Calculated properties

At the PET-OMAD-S (machine-learned potential) level, trigonal MoZr2C2N (P3m1, no. 156) shows a modulus of rigidity (Hill average) of 147.5 GPa, a modulus of elasticity (Hill average) of 371.1 GPa, an elastic tensor component C11 of 442.1 GPa, an elastic tensor component C12 of 153.8 GPa, an elastic tensor component C13 of 175.3 GPa and an elastic tensor component C33 of 410.6 GPa.
According to PET-OMAD-S (machine-learned potential), HfTaNb2C4 (I-4m2) has a modulus of rigidity (Hill average) of 152.3 GPa, a modulus of elasticity (Hill average) of 385.3 GPa, an elastic tensor component C11 of 578.7 GPa, an elastic tensor component C12 of 122.0 GPa, an elastic tensor component C13 of 117.0 GPa and an elastic tensor component C33 of 584.3 GPa.
According to PET-OMAD-S (machine-learned potential), TiRuIrAl (F-43m) has a modulus of rigidity (Hill average) of 124.9 GPa, a modulus of elasticity (Hill average) of 315.3 GPa, an elastic tensor component C11 of 387.8 GPa, an elastic tensor component C12 of 137.1 GPa, an elastic tensor component C44 of 124.7 GPa and a ν_VRH of 0.262.
Measurements on Si (Fd-3m) at ambient pressure find a shear modulus of 66.2 GPa. Measurements on Si (phase not stated) at ambient pressure find a Young's modulus of 160 GPa (membrane material). At the DFT (PBEsol) level, hexagonal diamond silicon (at 2 GPa) shows a modulus of rigidity (Hill average) of 61.03 GPa, a modulus of elasticity (Hill average) of 152.7 GPa, an elastic tensor component C11 of 195.1 GPa, an elastic tensor component C12 of 61.80 GPa and an elastic tensor component C13 of 46.14 GPa.
At the DFT (PBEsol) level, monoclinic ScAl3N4 (Cm, no. 8) shows a modulus of rigidity (Hill average) of 81.00 GPa, a modulus of elasticity (Hill average) of 211.4 GPa, a max. Γ phonon freq. (computed cell) of 732.3 cm⁻¹, a ν_VRH of 0.305, a polycrystalline longitudinal sound velocity of 9.307 km/s and an aggregate shear-wave velocity VS of 4.932 km/s.
In experiments on unstrained VB2 (P6/mmm), the Young's modulus is 510 GPa. At the PET-OMat-S (machine-learned potential) level, hexagonal VB2 (vanadium diboride) (P6/mmm, no. 191) (on the lattice of TaB2) shows a modulus of rigidity (Hill average) of 137.6 GPa, a modulus of elasticity (Hill average) of 304.2 GPa, an elastic tensor component C11 of 427.4 GPa, an elastic tensor component C12 of 35.64 GPa, an elastic tensor component C13 of 28.50 GPa and an elastic tensor component C33 of 194.9 GPa.
According to DFT (PBEsol), rock salt magnesium sulphide (Fm-3m, no. 225) has a modulus of rigidity (Hill average) of 54.98 GPa, a modulus of elasticity (Hill average) of 133.6 GPa, an elastic tensor component C11 of 153.1 GPa, an elastic tensor component C12 of 40.54 GPa and an elastic tensor component C44 of 54.14 GPa.
At the PET-OMAD-S (machine-learned potential) level, cubic BSb (boron antimonide) (F-43m, no. 216) shows a modulus of rigidity (Hill average) of 70.95 GPa, a modulus of elasticity (Hill average) of 171.8 GPa, an elastic tensor component C11 of 167.8 GPa, an elastic tensor component C12 of 64.51 GPa, an elastic tensor component C44 of 87.74 GPa and a max. Γ phonon freq. (computed cell) of 627.7 cm⁻¹.
At the DFT (PBEsol) level, trigonal Al3NP2 (P3m1, no. 156) shows a modulus of rigidity (Hill average) of 47.44 GPa, a modulus of elasticity (Hill average) of 123.3 GPa, an elastic tensor component C11 of 161.9 GPa, an elastic tensor component C12 of 67.89 GPa, an elastic tensor component C13 of 59.40 GPa and an elastic tensor component C33 of 232.7 GPa.
As measured, AlAs (F-43m) has a shear modulus of 44 GPa, a Young's modulus of 116 GPa, a C11 of 120.5 GPa (cubic, 298 K), a C12 of 57.5 GPa (zincblende), a C44 of 57 GPa (zincblende, 298 K) and a Poisson's ratio of 0.27. According to PET-OMAD-S (machine-learned potential), zinc blende aluminum arsenide (F-43m, no. 216) has a modulus of rigidity (Hill average) of 36.54 GPa, a modulus of elasticity (Hill average) of 92.86 GPa, an elastic tensor component C11 of 99.77 GPa, an elastic tensor component C12 of 51.28 GPa, an elastic tensor component C44 of 48.12 GPa and a ν_VRH of 0.271.
Experimentally, ZnSe (F-43m) has a shear modulus of 28.9 GPa (polycrystal, ultrasonic pulse-echo overlap) and a Young's modulus of 75.4 GPa (polycrystal, ultrasonic pulse-echo overlap). At the Stillinger-Weber (force field) level, wurtzite ZnSe (P63mc) shows a modulus of rigidity (Hill average) of 27.08 GPa, a modulus of elasticity (Hill average) of 71.02 GPa, an elastic tensor component C11 of 100.5 GPa, an elastic tensor component C12 of 45.30 GPa, an elastic tensor component C13 of 42.39 GPa and an elastic tensor component C33 of 103.2 GPa.
At the PET-OMAD-S (machine-learned potential) level, tetragonal Mg2Ag2BiSb (P-4m2, no. 115) shows a modulus of rigidity (Hill average) of 14.62 GPa, a modulus of elasticity (Hill average) of 40.51 GPa, a max. Γ phonon freq. (computed cell) of 191.3 cm⁻¹, a MgAgSb–MgAgBi mixing energy (F-43m endmembers as reference) of 3.752 meV atom⁻¹, a ν_VRH of 0.385 and a polycrystalline longitudinal sound velocity of 3.341 km/s.
In the lab, KBr (Fm-3m) shows a shear modulus of 7.85 GPa, a Young's modulus of 27 GPa, a C11 of 33.3 GPa (single crystal, 298 K), a C12 of 5.8 GPa (NaCl type, single crystal, 298 K, adiabatic) and a C44 of 5.1 GPa (NaCl structure, 298 K, adiabatic). According to PET-OMAD-S (machine-learned potential), rock salt potassium bromide (Fm-3m, no. 225) has a modulus of rigidity (Hill average) of 7.85 GPa, a modulus of elasticity (Hill average) of 20.02 GPa, an elastic tensor component C11 of 34.97 GPa, an elastic tensor component C12 of 4.85 GPa, an elastic tensor component C44 of 4.91 GPa and a max. Γ phonon freq. (computed cell) of 117.0 cm⁻¹.
At the PET-OMat-S (machine-learned potential) level, triclinic In4S4TeSe (P1, no. 1) shows a modulus of rigidity (Hill average) of 15.32 GPa, a modulus of elasticity (Hill average) of 42.28 GPa, a max. Γ phonon freq. (computed cell) of 295.2 cm⁻¹, an In2S2Se–In2S2Te mixing energy (C2 endmembers as reference) of 2.544 meV atom⁻¹, a ν_VRH of 0.379 and a polycrystalline longitudinal sound velocity of 3.889 km/s.
According to PET-OMAD-S (machine-learned potential), tetragonal Mg2AgPdSb2 (P-4m2, no. 115) has a modulus of rigidity (Hill average) of 25.77 GPa, a modulus of elasticity (Hill average) of 68.71 GPa, a max. Γ phonon freq. (computed cell) of 224.9 cm⁻¹, a MgPdSb–MgAgSb mixing energy (F-43m endmembers as reference) of -5.418 meV atom⁻¹, a ν_VRH of 0.333 and a polycrystalline longitudinal sound velocity of 3.972 km/s.
In experiments on ZnS (P63mc), the shear modulus is 33.3 GPa (single crystal), the Young's modulus is 87.3 GPa (single crystal), the C11 is 122 GPa (single crystal, ultrasonic), the C12 is 60 GPa (single crystal, ultrasonic) and the C13 is 50.9 GPa. According to DFT (PBEsol), wurtzite ZnS (P63mc) has a modulus of rigidity (Hill average) of 34.01 GPa, a modulus of elasticity (Hill average) of 89.24 GPa, an elastic tensor component C11 of 126.7 GPa, an elastic tensor component C12 of 60.15 GPa and an elastic tensor component C13 of 46.74 GPa.
According to DFT (PBEsol), fluorite-type barium chloride has a modulus of rigidity (Hill average) of 13.03 GPa, a modulus of elasticity (Hill average) of 34.65 GPa, an elastic tensor component C11 of 56.49 GPa, an elastic tensor component C12 of 22.67 GPa and an elastic tensor component C44 of 10.93 GPa.
At the PET-OMAD-S (machine-learned potential) level, LuRu2Sn (Fm-3m) shows a modulus of rigidity (Hill average) of 76.97 GPa, a modulus of elasticity (Hill average) of 199.3 GPa, an elastic tensor component C11 of 275.3 GPa, an elastic tensor component C12 of 104.7 GPa, an elastic tensor component C44 of 71.85 GPa and a ν_VRH of 0.294.
At the PET-OMAD-S (machine-learned potential) level, cubic Sn3Si5 (P-43m, no. 215) shows a modulus of rigidity (Hill average) of 31.07 GPa, a modulus of elasticity (Hill average) of 80.25 GPa, a max. Γ phonon freq. (computed cell) of 418.1 cm⁻¹, an enthalpy of mixing ΔH_mix with respect to pure Fd-3m tin and Fd-3m silicon of 131.4 meV atom⁻¹, a ν_VRH of 0.291 and a HV (empirical estimate) of 4.692 GPa.
At the PET-MAD-S 1.6 (machine-learned potential) level, cubic K2CaMgF6 (Fm-3m, no. 225) shows a modulus of rigidity (Hill average) of 31.83 GPa, a modulus of elasticity (Hill average) of 81.84 GPa, a max. Γ phonon freq. (computed cell) of 510.6 cm⁻¹, a ν_VRH of 0.286, a polycrystalline longitudinal sound velocity of 6.043 km/s and an aggregate shear-wave velocity VS of 3.309 km/s.
At the DFT (PBEsol) level, trigonal MgZnSSe (P3m1, no. 156) (-1% biaxial strain in the (0001) plane) shows a modulus of rigidity (Hill average) of 21.13 GPa, a modulus of elasticity (Hill average) of 57.03 GPa, an elastic tensor component C11 of 92.54 GPa, an elastic tensor component C12 of 49.27 GPa and an elastic tensor component C13 of 42.07 GPa.
According to DFT (PBEsol), Hf4CN3 (Pm-3m) has a modulus of rigidity (Hill average) of 186.3 GPa, a modulus of elasticity (Hill average) of 458.3 GPa, a max. Γ phonon freq. (computed cell) of 585.7 cm⁻¹, a ν_VRH of 0.230, a polycrystalline longitudinal sound velocity of 6.213 km/s and an aggregate shear-wave velocity VS of 3.680 km/s.
Experiment gives BaFI (P4/nmm) a C11 of 55.8 GPa (sound velocities). At the DFT (PBEsol) level, PbFCl-type BaFI shows a modulus of rigidity (Hill average) of 17.01 GPa, a modulus of elasticity (Hill average) of 43.66 GPa, an elastic tensor component C11 of 60.59 GPa, an elastic tensor component C12 of 24.85 GPa and an elastic tensor component C13 of 27.16 GPa.
At the MACE-MPA-0 (machine-learned potential) level, tetragonal Ru2GeSi (P4/mmm, no. 123) shows a modulus of rigidity (Hill average) of 97.83 GPa, a modulus of elasticity (Hill average) of 263.4 GPa, an elastic tensor component C11 of 489.1 GPa, an elastic tensor component C12 of 176.1 GPa, an elastic tensor component C13 of 193.6 GPa and an elastic tensor component C33 of 465.4 GPa.
According to PET-OMAD-S (machine-learned potential), cubic BeAlNi2 (Fm-3m, no. 225) has a modulus of rigidity (Hill average) of 39.40 GPa, a modulus of elasticity (Hill average) of 109.7 GPa, a max. Γ phonon freq. (computed cell) of 401.4 cm⁻¹, a BeNi–AlNi mixing energy (Pm-3m endmembers as reference) of 45.78 meV atom⁻¹ and a ν_VRH of 0.392.
According to PET-OMAD-S (machine-learned potential), Sc2BiSb (P4/mmm) has a modulus of rigidity (Hill average) of 36.22 GPa, a modulus of elasticity (Hill average) of 92.22 GPa, a max. Γ phonon freq. (computed cell) of 210.6 cm⁻¹, a ScSb–ScBi mixing energy (Fm-3m endmembers as reference) of 2.506 meV atom⁻¹, a ν_VRH of 0.273 and a polycrystalline longitudinal sound velocity of 4.096 km/s.
At the PET-OMAD-S (machine-learned potential) level, tetragonal Cu2As (P4/nmm, no. 129) shows a modulus of rigidity (Hill average) of 28.29 GPa, a modulus of elasticity (Hill average) of 78.48 GPa, an elastic tensor component C11 of 154.2 GPa, an elastic tensor component C12 of 82.79 GPa, an elastic tensor component C13 of 94.83 GPa and an elastic tensor component C33 of 204.3 GPa.
At the PET-OMat-S (machine-learned potential) level, hexagonal MoSiC2 (P63mc, no. 186) shows a modulus of rigidity (Hill average) of 74.60 GPa, a modulus of elasticity (Hill average) of 198.9 GPa, an elastic tensor component C11 of 299.7 GPa, an elastic tensor component C12 of 162.9 GPa, an elastic tensor component C13 of 114.0 GPa and an elastic tensor component C33 of 415.1 GPa.
As measured, SiO2 (P41212) has a shear modulus of 39.1 GPa (single crystal, Brillouin scattering), a Young's modulus of 65 GPa (low cristobalite, 296 K), a C11 of 59.4 GPa (single crystal, Brillouin scattering), a C12 of 3.8 GPa (single crystal, Brillouin scattering) and a C13 of -4.4 GPa (Brillouin scattering). At the DFT (PBE) level, α-cristobalite silicon dioxide (P41212, no. 92) shows a modulus of rigidity (Hill average) of 39.65 GPa, a modulus of elasticity (Hill average) of 66.67 GPa, an elastic tensor component C11 of 59.26 GPa, an elastic tensor component C12 of 2.64 GPa and an elastic tensor component C13 of -4.04 GPa.
At the DFT (PBEsol) level, tetragonal InGa2AlAs4 (P-42m, no. 111) shows a modulus of rigidity (Hill average) of 36.66 GPa, a modulus of elasticity (Hill average) of 92.79 GPa, an elastic tensor component C11 of 98.52 GPa, an elastic tensor component C12 of 49.01 GPa and an elastic tensor component C13 of 49.34 GPa.
At the DFT (PBEsol) level, trigonal Sc2GaN3 (P-3m1, no. 164) shows a modulus of rigidity (Hill average) of 118.2 GPa, a modulus of elasticity (Hill average) of 300.1 GPa, an elastic tensor component C11 of 424.1 GPa, an elastic tensor component C12 of 132.5 GPa and an elastic tensor component C13 of 102.2 GPa.
At the PET-OMAD-S (machine-learned potential) level, tetragonal TiTa2Ru3 (P4/mmm, no. 123) shows a modulus of rigidity (Hill average) of 73.01 GPa, a modulus of elasticity (Hill average) of 198.9 GPa, an elastic tensor component C11 of 344.4 GPa, an elastic tensor component C12 of 148.8 GPa, an elastic tensor component C13 of 219.1 GPa and an elastic tensor component C33 of 300.8 GPa.